Calculated properties

When CrLi₂O₃ (C2/c) is calculated with r2SCAN+U shifted to the HSE06 gap, the refractive index in the long-wavelength limit is 1.93, the electronic part of the relative permittivity (ε_el) is 3.73, the refractive index at 589 nm is 1.98, the static electronic birefringence is 0.199, the refractive-index anisotropy at 589 nm is 0.220 and the Abbe no. is 26. We ran rSCAN on NbMgSb (P4/nmm) and found that its volume per atom is 21.5 Å^3/atom. Measurements on BaKPO4 (Pnma) find a volume of 15.55 Å³/atom (diffraction). When BaKPO₄ (Pnma) is calculated with r²SCAN, the volume per atom is 15.6 Å^3/atom. When Ni₂BaAs₄ (Fddd) is calculated with r²SCAN, the Ba 5d partial density of states at the Fermi level per eV per Ba atom is 0.18, the Ni 3d partial density of states at the Fermi level per eV per Ni atom is 0.68, the As 4s partial density of states at the Fermi level per eV per As atom is 0.033 and the As 4p partial density of states at the Fermi level per eV per As atom is 0.31. When Ba₄SiI₄ (C2/m) is calculated with PET-MAD-S 1.6 (machine-learned potential), the formation energy from the elements is -1.72 eV/atom. We ran r²SCAN on CrLi₆H₈ (Fm3̄m) and found that its CIE 1976 lightness is 38, its a* coordinate in CIELAB color space is -8, its CIELAB b* is -2 and its chroma (C*_ab) is 8. We ran r²SCAN on La2Te4O11 (C2/c) (at 300 K) and found that its median group velocity of heat-carrying phonons along the direction of lowest thermal conductivity is 1.3 km/s and its median lifetime of the phonons responsible for heat conduction along the hardest heat-flow direction is 11 ps. We ran HSE on a random alloy of Y0.75In0.25TaO4 (P2/c) and found that its computed energy band gap is 5.56 eV. We ran r2SCAN+rVV10 on Al2GeTe (I-42d) and found that its electron mass m* in the basal (ab) plane is 0.33 m_e and its electron mass parallel to the c-axis is 0.56 m_e. We ran r2SCAN+rVV10 on C₆H₇IN₂S (P1̄) and found that its energy above the convex hull is 190 meV per atom, its cohesive energy is 4.60 eV/atom, its mass density is 2.16 g/cm³ and its ΔH_f (incl. SOC) is -0.080 eV/atom. We ran r2SCAN+rVV10 on Mn₃PS₈ (R3̄m) (remark: may be too low, without LO-TO splitting) and found that its frequency of the highest phonon mode is 429 cm⁻¹. We ran r²SCAN on Am₂Ge₂O₇ (Fd3̄m) and found that its Am phonon band center is 113 cm⁻¹, its Ge phonon band center is 257 cm⁻¹ and its O phonon band center is 440 cm⁻¹. When CsGeB3O7 (Pna21) is calculated with HSE, the electronic part of the relative permittivity (ε_el) is 2.46, the real part of the refractive index is 1.57, the optical anisotropy Δn is 0.043, the R (below E_g) is 0.049 and the electronic polarizability is 12.9 Å³ per formula unit. When the (01-18) surface of MgHgSe2 (R3m) (ending in MgHgSe2 over MgHgSe2, from the bulk band edges) is calculated with HSE, the conduction band minimum below the vacuum level is 5.01 eV. When HgGa2Se2 (R-3m) is calculated with GGA-PBEsol (remark: doubtful: it relaxed to a cell whose proportions differ from the given one's by over 8%), the frequency of the lowest Γ-point optical mode (negative values denote imaginary frequencies) is 16.50 cm⁻¹, the mean high-frequency relative permittivity is 8.582 and the directionally averaged long-wavelength refractive index is 2.929. We ran r²SCAN on PaEuO₄ (R3̄m) and found that its electron DOS mass m_de is 5.1 m_e, its conduction-band effective DOS at 300 K is 2.9e+20 cm⁻³, its E(next same-spin CB) − E(lowest CB) is 2.61 eV, its absolute energy difference between the majority- and minority-spin conduction band edges is 2.35 eV, its effective mass of a hole (m*_h) is 8.2 m_e and its m_h* (DOS) is 9.5 m_e.